compound & space group & functional & remark & result & experiment \\
\hline
CsTiBr$_{4}$ & C2/c & r2SCAN+U+rVV10 & - & energy above the ground-state hull 82 meV per atom; ρ 3.71 g/cm³ & - \\
Ca$_{3}$AsP$_{2}$ & P$\bar{6}$2m & r2SCAN+rVV10 & - & energy above the ground-state hull 10 meV per atom; cohesive energy 4.08 eV per atom; ρ 2.89 g/cm³ & - \\
C$_{20}$H$_{26}$CuN$_{4}$O$_{8}$ & P$\bar{1}$ & r2SCAN+rVV10 & - & energy above the ground-state hull 241 meV per atom; cohesive energy 4.71 eV per atom; ρ 1.62 g/cm³ & - \\
CuCrV$_{4}$O$_{12}$ & C2 & r2SCAN+U & - & energy above the ground-state hull 26 meV per atom; ρ 3.61 g/cm³ & - \\
ordered In$_{0.25}$Al$_{0.75}$N & Cm & DFT (r2SCAN) & - & energy above the ground-state hull 85 meV per atom; cohesive energy 5.20 eV per atom; ρ 4.50 g/cm³ & - \\
Li$_{2}$ReF$_{6}$ & P4$_{2}$/mnm & DFT (r2SCAN) & - & energy above the ground-state hull 0.0 meV per atom; cohesive energy 4.53 eV per atom; ρ 5.25 g/cm³; ΔH$_{f}$ (incl. SOC) -2.746 eV per atom & - \\
Fe$_{5}$O(PO$_{4}$)$_{3}$ & P2$_{1}$/m & r2SCAN+U & - & energy above the ground-state hull 51 meV per atom; ρ 3.74 g/cm³ & - \\
Hf$_{2}$N$_{2}$Se & Immm & DFT (r2SCAN) & - & energy above the ground-state hull 34 meV per atom; cohesive energy 6.83 eV per atom; ρ 8.82 g/cm³; ΔH$_{f}$ (incl. SOC) -1.857 eV per atom & - \\
RbSnSeS2 & P-1 & r2SCAN+rVV10 & - & energy above the ground-state hull 15 meV per atom; cohesive energy 3.45 eV per atom; ρ 3.96 g/cm³; ΔH$_{f}$ (incl. SOC) -0.815 eV per atom & - \\
AgBi$_{2}$Se$_{3}$Cl & P2$_{1}$/m & r2SCAN+rVV10 & - & energy above the ground-state hull 0.0 meV per atom; cohesive energy 3.07 eV per atom; ρ 7.45 g/cm³; ΔH$_{f}$ (incl. SOC) -0.469 eV per atom & - \\
Li$_{4}$Mn$_{3}$Fe$_{3}$Sb$_{2}$O$_{16}$ & P1 & r2SCAN+U & - & energy above the ground-state hull 7 meV per atom; ρ 4.86 g/cm³; ΔH$_{f}$ (incl. SOC) -1.949 eV per atom & - \\
K$_{2}$PbSnTe$_{4}$ & I$\bar{4}$2m & r2SCAN+rVV10 & - & energy above the ground-state hull 12 meV per atom; cohesive energy 3.04 eV per atom; ρ 5.36 g/cm³; ΔH$_{f}$ (incl. SOC) -0.717 eV per atom & - \\
RaEuF$_{5}$ & C2/c & DFT (r2SCAN) & - & energy above the ground-state hull 0.0 meV per atom; cohesive energy 5.21 eV per atom; ρ 6.88 g/cm³; ΔH$_{f}$ (incl. SOC) -4.069 eV per atom & - \\
SrIn$_{2}$NpF$_{8}$ & Pmmm & DFT (r2SCAN) & - & energy above the ground-state hull 127 meV per atom; cohesive energy 4.79 eV per atom; ρ 5.53 g/cm³; ΔH$_{f}$ (incl. SOC) -3.287 eV per atom & - \\
Ga(NH3)F3 & Aem2 & r2SCAN+rVV10 & - & energy above the ground-state hull 0.0 meV per atom; cohesive energy 3.93 eV per atom; ρ 3.40 g/cm³ & - \\
LaCeGeCl2 & P3m1 & r2SCAN+rVV10 & - & energy above the ground-state hull 0.0 meV per atom; cohesive energy 5.01 eV per atom; ρ 4.88 g/cm³ & - \\
BiInBr4 & C2/c & r2SCAN+rVV10 & - & energy above the ground-state hull 100 meV per atom; cohesive energy 2.61 eV per atom; ρ 4.90 g/cm³; ΔH$_{f}$ (incl. SOC) -0.690 eV per atom & - \\
Ag$_{2}$CuNiF$_{6}$ & P2$_{1}$/c & r2SCAN+U & - & energy above the ground-state hull 4 meV per atom; ρ 6.14 g/cm³ & - \\
C$_{10}$H$_{12}$IN$_{3}$O$_{6}$S & P2$_{1}$/m & r2SCAN+rVV10 & - & energy above the ground-state hull 180 meV per atom; cohesive energy 4.73 eV per atom; ρ 2.17 g/cm³; ΔH$_{f}$ (incl. SOC) -0.455 eV per atom & - \\
C3H5N5O6 & P-1 & r2SCAN+rVV10 & - & energy above the ground-state hull 639 meV per atom; cohesive energy 4.20 eV per atom; ρ 1.93 g/cm³ & - \\
GeSi & P21 & DFT (r2SCAN) & - & energy above the ground-state hull 8 meV per atom; cohesive energy 4.27 eV per atom; ρ 3.91 g/cm³ & - \\
C$_{8}$H$_{10}$Cl$_{2}$O$_{4}$Pb$_{2}$ & P2$_{1}$/c & r2SCAN+rVV10 & - & energy above the ground-state hull 88 meV per atom; cohesive energy 4.67 eV per atom; ρ 3.85 g/cm³; ΔH$_{f}$ (incl. SOC) -0.591 eV per atom & - \\
russellite Bi$_{2}$WO$_{6}$ & - & DFT (r2SCAN) & - & energy above the ground-state hull 0.0 meV per atom; cohesive energy 5.13 eV per atom; ρ 9.28 g/cm³; ΔH$_{f}$ (incl. SOC) -1.732 eV per atom & density = 9.5 g/cm³, formation enthalpy = -1441 kJ/mol (oxide-melt solution calorimetry) \\
C$_{4}$H$_{6}$N$_{2}$O & C2/c & r2SCAN+rVV10 & - & energy above the ground-state hull 193 meV per atom; cohesive energy 4.64 eV per atom; ρ 1.44 g/cm³ & - \\
LuAlO$_{3}$ & R$\bar{3}$c & DFT (r2SCAN) & - & energy above the ground-state hull 63 meV per atom; cohesive energy 6.84 eV per atom; ρ 8.41 g/cm³ & LuAlO3 (Pnma): density = 8.4 g/cm³ (298 K, Ce-activated) \\
Mg$_{2}$In$_{3}$TiS$_{8}$ & R$\bar{3}$m & DFT (r2SCAN) & - & energy above the ground-state hull 33 meV per atom; cohesive energy 3.95 eV per atom; ρ 3.77 g/cm³ & - \\
Ba$_{3}$WO$_{5}$Cl$_{2}$ & Cmcm & DFT (r2SCAN) & - & energy above the ground-state hull 0.0 meV per atom; cohesive energy 5.77 eV per atom; ρ 5.35 g/cm³; ΔH$_{f}$ (incl. SOC) -2.962 eV per atom & - \\
Cu$_{3}$MgCo$_{4}$O$_{12}$ & Im$\bar{3}$ & r2SCAN+U & One compound that might be among its lowest competing phases, Cu5Co19O32 (structure by analogy, space group R3m, with 56 atoms in its primitive cell), went uncalculated, so the energy above the hull may be too low & energy above the ground-state hull 97 meV per atom & - \\
Sr3Ce2ZrAs6 & C2/m & r2SCAN+rVV10 & - & energy above the ground-state hull 5 meV per atom; cohesive energy 4.71 eV per atom; ρ 5.53 g/cm³ & - \\
BaSeO$_{3}$ & Pnma & DFT (r2SCAN) & - & energy above the ground-state hull 0.0 meV per atom; cohesive energy 4.68 eV per atom; ρ 5.02 g/cm³ & - \\
VSe$_{4}$Br & C2/c & r2SCAN+rVV10 & - & energy above the ground-state hull 70 meV per atom; cohesive energy 3.35 eV per atom; ρ 5.17 g/cm³ & - \\
Na$_{5}$SnP$_{3}$ & P2$_{1}$/c & DFT (r2SCAN) & - & energy above the ground-state hull 0.0 meV per atom; cohesive energy 2.59 eV per atom; ρ 2.66 g/cm³; ΔH$_{f}$ (incl. SOC) -0.499 eV per atom & - \\